DFT results

DFT-r2SCAN gives Hf5TaGa4 (P4/m) a theoretical band gap of 0.00 eV.

DFT (LDA) gives CsCl-type LiAg (-1% isotropic strain within the (110) plane) a volume of 14.0 Å³ per atom. In experiments on unstrained LiAg (Pm-3m), the volume is 15.90 Å³/atom (diffraction).

DFT-r2SCAN predicts that Li4PdO4 (Pc) has a density of 4.12 g/cm³, an energy above competing phases of 58 meV/atom and a cohesive energy of 3.98 eV/atom.

DFT-PBEsol predicts that ordered Si0.5Ge0.5 (R-3m) (remark: without LO-TO splitting) has a top optical phonon of 481 cm⁻¹. In the lab, Si0.5Ge0.5 (diamond-type random alloy, Fd-3m) shows a highest zone-centre phonon of 490 cm⁻¹ (film, 300 K, Raman scattering).

r²SCAN+rVV10 gives BaAlGe (P-6m2) an energy of formation of -0.59 eV per atom.

DFT-PBEsol predicts that zinc-blende BeS (F-43m) (ε_[111] = -1.5%, uniaxial) has a bulk modulus of 101 GPa. When unstrained BeS (F-43m) is measured, the bulk modulus is 105 GPa.

DFT-PBEsol predicts that LaB6 (Pm-3m) (+2% uniaxial strain along [001]) has a density of 4.718 g/cm³, a mean distance to the nearest neighbour of 1.858 Å, a shortest distance from La to its first shell of neighbours of 3.037 Å, a longest distance from La to its first shell of neighbours of 3.061 Å and a mean transverse strain of -0.092 %. In the lab, unstrained LaB6 (Pm-3m) shows a density of 4.73 g/cm³.

DFT-PBEsol gives LaTe (P63/mmc) a lowest optical phonon at the zone centre (negative if imaginary) of 95.62 cm⁻¹.

linear response in PBEsol predicts that NaCuH3 (Pm-3m) has an electron-phonon coupling λ of 0.45.

PW91 predicts that rock-salt BaS (Fm-3m) (+0.5% biaxial strain in the (001) plane) (remark: doubtful) has a mean electron mass of 0.45 electron masses.

MS2 predicts that NaYS2 (R-3m) has a theoretical band gap of 2.69 eV. Measurements on NaYS2 (R-3m) find an optical gap of 4.01 eV (at room temperature, from photoluminescence excitation spectra, on an Eu-doped single crystal).

DFT-PBE gives a 2D slab of MoS2 a theoretical smallest direct gap of 1.785 eV.

r²SCAN+U+rVV10 gives MoTcCl7 (P21/c) a largest atomic moment of 2.10 μB and a magnetisation of 0.00 T.

r²SCAN+rVV10 predicts that TiNbS4 (C2/m) has a density of 3.85 g/cm³, an energy above competing phases of 24 meV/atom, a cohesive energy of 5.35 eV/atom and a states at Fermi level of 0.39 per eV per atom.

DFT-PBE gives rock-salt LaS (Fm-3m) (-1.6% isotropic strain within the (001) plane) a lowest optical phonon at the zone centre (negative if imaginary) of 245.0 cm⁻¹.

r²SCAN+rVV10 predicts that NiAs-type MgS (P63/mmc) has a volume of 17.5 Å³ per atom. As measured, MgS (Fm-3m) has a volume of 17.61 Å³/atom (diffraction).

r²SCAN, from the optical spectrum predicts that ordered LiMg0.5Cd0.5 (Fm-3m) has a plasma energy of the free electrons of 7.42 eV.

DFT-r2SCAN gives NbFeP (Pnma) a density of 7.91 g/cm³, an energy above competing phases of -49 meV/atom, a cohesive energy of 5.61 eV/atom and a states at Fermi level of 0.26 per eV per atom.

DFT-PBEsol gives B3N2P (I-4m2) a lowest optical phonon at the zone centre (negative if imaginary) of 350.4 cm⁻¹, a mean lattice thermal conductivity at 300 K of 194.5 W/(m K), a lattice thermal conductivity across the c axis at 300 K of 221.3 W/(m K) and a mean lattice thermal conductivity at 300 K with a single isotope of each element of 213.6 W/(m K).

rev-vdW-DF2 gives a neutral tellurium-on-tungsten antisite (site 2 of 3) in W3MoSe5Te3 (P3m1) (36-atom supercell) a theoretical gap between filled and empty levels of 0.000 eV.

DFT-HSE06 gives LaBiN2 (C2/c) a theoretical least direct gap of 1.36 eV.

r²SCAN+rVV10 predicts that the (101) surface of Ra(OH)2 (C2) has a surface ionization energy of 4.80 eV.

HSE06@PBE predicts that KLiTa2O6 (R3) has a theoretical smallest direct gap of 4.671 eV.

DFT-r2SCAN predicts that CmHfTa3C5 (P63mc) has a theoretical band gap of 0.00 eV.

vdW-DF3-opt2 gives KAs4O6Br (P6/mmm) a density of 3.99 g/cm³ and an energy above competing phases of -30 meV/atom.

DFT-r2SCAN predicts that La3Ru (Pnma) has a density of 6.90 g/cm³, a cohesive energy of 4.77 eV/atom and a states at Fermi level of 1.04 per eV per atom.

MACE-MPA-0 (machine-learned potential) gives TiS2 (Pbcn) a volume of 19.5 Å³ per atom. Measurements on TiS2 (C2/m) find a volume of 39.12 Å³/atom (diffraction).

DFT-r2SCAN predicts that Rb2YbF4 (Cmce) has a density of 4.81 g/cm³, an energy above competing phases of -2 meV/atom and a cohesive energy of 4.36 eV/atom.

DFT-PBE gives ordered Sn0.5Si0.5C (P63mc) a static permittivity of 12.2.

DFT-r2SCAN gives Li3Ti4O9 (Cm) a density of 3.66 g/cm³, an energy above competing phases of 64 meV/atom, a cohesive energy of 6.05 eV/atom and a states at Fermi level of 0.26 per eV per atom.

DFT-r2SCAN predicts that chalcopyrite CuInTe2 has a density of 5.94 g/cm³, an energy above competing phases of -31 meV/atom and a cohesive energy of 3.07 eV/atom. Experiment gives it a density of 6.1 g/cm³ (chalcopyrite) and a cohesive energy of 2.78 eV per atom (mass spectrometry).

r²SCAN with independent particles and r²SCAN's gap, where absorption reaches 1 per μm predicts that Ag2PdCl6 (P-31m) (gap: own, wavelength: 1100, thickness: 500) (remark: by direct transitions alone, 0.32 eV above the indirect gap) has a photon energy at which absorption reaches 1 per μm of 0.71 eV.